Experiment gives Ni3TeO6 (R3, hexagonal axes, Z = 3, 295 K, X-ray powder diffraction) a cell volume V of 311 Å³.
Experiment gives PdCu3 (L1_2, Pm-3m, Z = 1) a cell volume V of 49 Å³.
Experiments find that NdH3C3O6 (R3m, hexagonal axes, 39 atoms per cell, 296 K, diffraction) has a cell volume V of 395 Å³.
Experiment gives K2IrF6 (P-3m1, 9 atoms per cell, diffraction) a cell volume V of 135 Å³.
Experiment gives BaAgBi (P63/mmc, Z = 2) a cell volume V of 194 Å³.
Experiment gives K2NaPdF6 (tetragonal distorted elpasolite, I4/mmm, 20 atoms per cell) a cell volume V of 300 Å³.
Experiment gives UMoC2 (orthorhombic UMoC2 type, Pnma, 16 atoms per cell, Pnma setting, powder XRD) a cell volume V of 201 Å³.
Experiments find that CuH6C4S2N6 (P21/c, 76 atoms per cell, 150 K, diffraction) has a cell volume V of 853 Å³.
Experiment gives LiTbP4O12 (C2/c, Z = 4, 293 K, diffraction) a cell volume V of 897 Å³.
Experiments find that MoH12C5S2Cl3O (Pnma, Z = 4, 100 K, diffraction) has a cell volume V of 1190 Å³.
Experiment gives Cs2AgBiBr6 (Fm-3m, Z = 4, 293 K, powder X-ray diffraction) a cell volume V of 1440 Å³.
Experiment gives TlBr (Pm-3m, 2 atoms per cell) a cell volume V of 63 Å³.
Experiments find that EuZn2Ge2 (P4/nmm, Z = 2, single crystal, single-crystal X-ray diffraction) has a cell volume V of 200 Å³.
Experiments find that Pb (fcc, Fm-3m, 4 atoms per cell) has a cell volume V of 119 Å³.
Experiment gives AuSe (C2/m, Z = 4, diffraction) a cell volume V of 184 Å³.
Experiments find that Ba5P9 (Fdd2, 112 atoms per cell, diffraction) has a cell volume V of 3040 Å³.
Experiments find that BSBr (P21/c, Z = 12, diffraction) has a cell volume V of 939 Å³.
Experiment gives Bi2YO4Cl (P4/mmm, 8 atoms per cell, synchrotron powder XRD) a cell volume V of 132 Å³.
Experiments find that Y2C3 (Pu2C3 type, I-43d, 40 atoms per cell, prepared at 70 kbar, 1300 C, X-ray diffraction) has a cell volume V of 558 Å³.
Experiment gives NaMnSi2O6 (C2/c, 40 atoms per cell, diffraction) a cell volume V of 424 Å³.
Experiment gives Zn2Te3O8 (C2/c, Z = 4, diffraction) a cell volume V of 771 Å³.
Experiment gives FeNi3 (AuCu3 I type (L1_2), Pm-3m, Z = 1) a cell volume V of 45 Å³.
Experiments find that YbB12 (cubic dodecaboride, NaCl-type arrangement of Yb and B12, Fm-3m, Z = 4, powder, 300 K, x-ray diffraction) has a cell volume V of 417 Å³.
Experiment gives TmN (Fm-3m, Z = 4, powder) a cell volume V of 111 Å³.
Experiments find that HfS2 (1T layered, P-3m1, 3 atoms per cell) has a cell volume V of 67 Å³.
Experiment gives PdS (P42/m, Z = 8, diffraction) a cell volume V of 273 Å³.
Experiments find that Pd (fcc, Fm-3m, 4 atoms per cell, X-ray diffraction) has a cell volume V of 59 Å³.
Experiment gives HfIN (R-3m, hexagonal axes, Z = 6, single crystal, single-crystal X-ray diffraction) a cell volume V of 369 Å³.
Experiment gives GdVO4 (I41/amd, Z = 4, X-ray diffraction) a cell volume V of 327 Å³.
Experiments find that H6C3S4 (P21/c, Z = 4, 294 K, diffraction) has a cell volume V of 661 Å³.
Experiments find that CsCO2 (P21/c, Z = 8, diffraction) has a cell volume V of 623 Å³.
Experiments find that Ba8Co7O21 (Fdd2, 288 atoms per cell, diffraction) has a cell volume V of 3990 Å³.